DFT results

Formula, Symmetry, Case, observed, Theory, Remark, Electron effective mass [mₑ]
monoclinic LiNi₂CrO₄, "P2/m, #10", -, -, r²SCAN+U, -, 1.12
zinc-blende ZnS, -, "+2% [110] uniaxial strain, lateral dimensions fixed", unstrained ZnS (F-43m): electron mass = 0.2 m_e (infrared cyclotron resonance in pulsed fields), PBE+D4+U, -, 0.19
cubic MgS₂, "Pa3̄, #205", -, -, DFT (PBEsol), -, 0.70
NaCl-type calcium selenide, -, -, -, revPBE+D3(BJ), -, 0.36
half-Heusler lithium zinc antimonide, -, -, -, DFT (r2SCAN), -, 0.14
gallium antimonide, -, under 4 GPa, "GaSb (zincblende, F-43m) at ambient pressure: electron mass = 0.044 m_e (300 K)", DFT (PBEsol), doubtful, 0.03
zinc oxide, -, (0001) plane strained biaxially by +3.6%, "unstrained ZnO (hexagonal (C6v), P63mc): electron mass = 0.28 m_e (single crystal)", DFT (PBE), -, 0.14
Ruddlesden–Popper Ba₃Sn₂O₇, -, -, -, DFT (r2SCAN), -, 0.39
trigonal YScAlN₃, "P3m1, #156", -, -, DFT (PBEsol), doubtful: the gap is so narrow that the bands may be inverted, 0.27
rock-salt strontium oxide, "Fm3̄m, #225", (111) plane strained biaxially by +1%, "unstrained SrO (Fm-3m): electron mass = 0.77 m_e (polaron, Hall mobility)", GLLB-SC, -, 0.58
indium phosphide, -, -1.2% axial strain in the [110] direction, unstrained InP (F-43m): electron mass = 0.078 m_e (298 K), TPSS, -, 0.05
trigonal gallium selenide, "P3̄m1, #164", -, GaSe (phase not stated): electron mass = 1.6 m_e (along c), DFT (r2SCAN), -, 0.15